- CeRh3B2 in P6/mmm: DFT (r2SCAN) (remark: the magnetic order is undecided) total magnetic moment per atom 0.15 μ_B/atom [measured: saturation moment per atom 0.06667 μB (hexagonal, quoted from earlier experiments)]
- Cs2LiAsO4 in Cmc21: DFT (PBE) total magnetic moment per atom 0.00 μ_B/atom
- Nb2AuC in P63/mmc: DFT (r2SCAN) total magnetic moment per atom 0.00 μ_B/atom
- Ta4Nb2Si2B in Amm2: DFT (PBE) total magnetic moment per atom 0.00 μ_B/atom
- Li2MgGe in P4/mmm: DFT (r2SCAN) total magnetic moment per atom 0.00 μ_B/atom
- SnSi2Br4 in P-3m1: r2SCAN+rVV10 total magnetic moment per atom 0.00 μ_B/atom
- NaLa4NiO8 in C2/m: r2SCAN+U total magnetic moment per atom 0.00 μ_B/atom
- Tb2RuAl3 in R-3m: DFT (PBE) (remark: 4f moments left out) total magnetic moment per atom 0.00 μ_B/atom
- Na2PdP2 in P21/c: r2SCAN+rVV10 total magnetic moment per atom 0.00 μ_B/atom
- CsSiPTe in C2: r2SCAN+rVV10 total magnetic moment per atom 0.00 μ_B/atom
- Sc2MoO6 in P312: r2SCAN+rVV10 total magnetic moment per atom 0.00 μ_B/atom
- Tl2MnSe4 in I-42d: DFT (r2SCAN) total magnetic moment per atom 0.00 μ_B/atom